First-principles data

When mitrofanovite Pt3Te4 [R-3m] is calculated with r2SCAN+rVV10, the volume is 23.7 Å³ per atom. In experiments on it, the volume is 23.21 Å³/atom (diffraction). When Mg14GaSn [P4/mmm, #123] is calculated with DFT-r2SCAN, the volume is 22.0 Å³ per atom. We ran DFT-r2SCAN on CaNb6Ga [I4/mmm, #139] and found that its volume is 19.9 Å³ per atom. We ran DFT-r2SCAN on Mg8CuAu2 [Immm] and found that its volume is 19.1 Å³ per atom. We ran DFT-r2SCAN on BaSb2O6 [P-31m, #162] and found that its volume is 15.8 Å³ per atom. In the lab, BaSb2O6 (P-31m) shows a volume of 15.59 Å³/atom (294 K, diffraction). When RbO [Cmce, #64] is calculated with SevenNet-0 (machine-learned potential), the volume is 23.2 Å³ per atom. When Mn2FeAl2B2 [Cmmm] is calculated with SevenNet-0 (machine-learned potential) (remark: doubtful: it relaxed to a cell whose proportions differ from the given one's by over 8%), the volume is 9.8 Å³ per atom. When K2Mg2SbBi [P4mm, #99] is calculated with PET-OMAD-S (machine-learned potential), the volume is 32.0 Å³ per atom.